Computed values

formula & space group & case & theory & result & experiment \\
\hline
BaHgZn & Pnma, no. 62 & - & r2SCAN & theoretical density 7.87 g cm⁻³; energy above the lowest-energy combination of other phases 60 meV atom⁻¹; energy of cohesion 1.72 eV atom⁻¹; DOS at E$_{F}$ 0.46 per eV per atom & - \\
WMo$_{2}$Si$_{6}$ & Immm, no. 71 & (001) slab, slab thickness = 14.4 Å & PBEsol & electronic DOS in a window of about ±0.2 eV centered on the Fermi energy 0.427 states/eV per atom & - \\
WOS2 & P4212 & - & r2SCAN+D4 & total magnetic moment per atom 0.00 μ_B/atom & - \\
SrCaCu2O4 & Amm2 & - & r2SCAN & transparency bandwidth above the lowest plasmon energy 0.57 eV; photon-energy span of the hyperbolic band 2.17 eV; C* (CIE L*C*h) 23; lightness index L* 66; CIELAB red–green component 0.00; yellowness (b*) 23 & - \\
Th$_{2}$Ag & I4/mcm, no. 140 & - & PBE & total magnetic moment per atom 0.00 μ_B/atom & - \\
GaAlSb$_{2}$ & P$\bar{4}$m2, no. 115 & - & PBEsol & Hill-averaged shear modulus G$_{H}$ 30.31 GPa; isotropic Young's modulus in the Voigt–Reuss–Hill (VRH) scheme 76.45 GPa; C$_{11}$ 99.36 GPa; C$_{12}$ 21.51 GPa; C$_{13}$ 39.13 GPa & - \\
9R Li & R-3m & +2.25% shear strain between [11-20] and [0001] & r2SCAN & electronic DOS in a window of about ±0.2 eV centered on the Fermi energy 0.458 states/eV per atom; Fermi-surface average of v$_{F}$ 8.508 10⁵ m/s; free-carrier plasma energy averaged over all directions 6.779 eV; direction-averaged resistivity scaling figure of merit (ρ$_{0λ}$) 9.780 10⁻¹⁶ Ω m²; strain energy E$_{s}$ 0.178 meV atom⁻¹; shear stress component 0.116 GPa & unstrained Li (Im-3m): plasma energy = 6.4 eV (by fitting optical data) \\
B2AsSb & R3m & +0.75% uniaxial strain along [0001] & PBEsol & a-axis lattice constant 3.537 Å; c-axis lattice parameter 17.50 Å; theoretical density 5.736 g cm⁻³; mean nearest-neighbour distance 2.118 Å; minimum distance from B to its nearest neighbors 2.062 Å; largest B–ligand distance in the first coordination shell 2.284 Å & - \\
hexagonal WC & P-6m2 & at 2.5 GPa & LDA & ρλ figure of merit for c-axis transport 26.73 10⁻¹⁶ Ω m² & - \\
ZrBrCl$_{2}$ & Cmcm, no. 63 & - & r2SCAN & minimum plasma energy over polarizations 0.15 eV; solar-weighted absorptance of a planar surface 71 %; LSPR quality factor −ε′/ε″ (λ = 633 nm) 0.00; spectral reflectance at 633 nm 33 %; visible light transmittance of a film 10 nm thick 98 % & - \\
Cu$_{2}$BI$_{5}$ & C2, no. 5 & - & HSE06+D3 & ΔE$_{f}$ -0.12 eV atom⁻¹ & - \\
YGa2 & P6/mmm & - & r2SCAN+SOC & basal-plane resistivity scaling figure of merit (ρ$_{0λ}$) 14.00 10⁻¹⁶ Ω m²; ρλ figure of merit for c-axis transport 18.18 10⁻¹⁶ Ω m² & - \\
SrSI & P2$_{1}$/c, no. 14 & - & rev-vdW-DF2 & average volume per atom 30.6 Å³/atom & - \\
RaPdI$_{4}$ & P2$_{1}$/c, no. 14 & - & r2SCAN+rVV10 & theoretical density 6.05 g cm⁻³; energy above the lowest-energy combination of other phases 53 meV atom⁻¹; energy of cohesion 3.10 eV atom⁻¹ & - \\
Ca$_{3}$Zn$_{2}$Ga$_{2}$ & Immm, no. 71 & - & r2SCAN+rVV10 & max. eigenvalue of the ω$_{p}$ tensor 5.86 eV; ħω_p,max − ħω_p,min 4.01 eV & - \\
zinc-blende BeS & F-43m & - & PBEsol & average lattice thermal conductivity at 300 K 185.3 W/(m K); orientation-averaged phonon thermal conductivity at 300 K for isotopically pure material 205.3 W/(m K) & - \\